First-principles data

wurtzite CdSe (P63mc) by PBE+D3 => mean atomic volume 28.9 A^3/atom; vs experiment: volume 28.05 Å³/atom (diffraction)
NaZn2InTe4 (Pmn21) by DFT (r2SCAN) => mean atomic volume 33.1 A^3/atom
MgTlBiH (P4/nmm) by DFT (PBEsol) => mean atomic volume 20.8 A^3/atom
HfZr₂Se₆ (R-3) by PBE+D3(BJ) => mean atomic volume 24.3 A^3/atom
MoPt₂Zn (P4/mmm) by DFT (r2SCAN) => mean atomic volume 14.7 A^3/atom
FeMoO₄Br (Imm2) by r2SCAN+U+rVV10 => mean atomic volume 18.1 A^3/atom
zinc-blende ZnS (F-43m), -2.4% uniaxial strain parallel to [111] by DFT (PBEsol) => mean atomic volume 19.0 A^3/atom; vs experiment: unstrained ZnS (F-43m): volume 19.78 Å³/atom (diffraction)
rock-salt barium monoselenide, at a pressure of 1.5 GPa by DFT-LDA => mean atomic volume 33.2 A^3/atom; vs experiment: BaSe (Fm-3m) at ambient pressure: volume 35.94 Å³/atom (diffraction)
scheelite-type BaWO4 (I41/a) by DFT (PBEsol) => mean atomic volume 16.4 A^3/atom
B2 HfRu (Pm-3m) by DFT-LDA => mean atomic volume 16.1 A^3/atom; vs experiment: volume 16.90 Å³/atom (diffraction)
hcp rhenium (P6₃/mmc), at a pressure of 6 GPa by DFT (PBEsol) => mean atomic volume 14.4 A^3/atom; vs experiment: Re (P63/mmc) at ambient pressure: volume 14.71 Å³/atom (diffraction)
HfNiGe (F-43m) by DFT (PBEsol) => mean atomic volume 16.1 A^3/atom
CsIr₂Ge₂ (I4/mmm) by DFT (r2SCAN) => mean atomic volume 25.0 A^3/atom
Cu3Au-type PtCu₃ by vdW-DF-cx => mean atomic volume 12.5 A^3/atom
RbGeCl₃ (rubidium germanium trichloride) (R3m) by DFT (r2SCAN) => mean atomic volume 32.0 A^3/atom; vs experiment: RbGeCl3 (P21/m): volume 30.86 Å³/atom (diffraction)
CaSnSiS₄ (P2₁) by r2SCAN+rVV10 => mean atomic volume 22.8 A^3/atom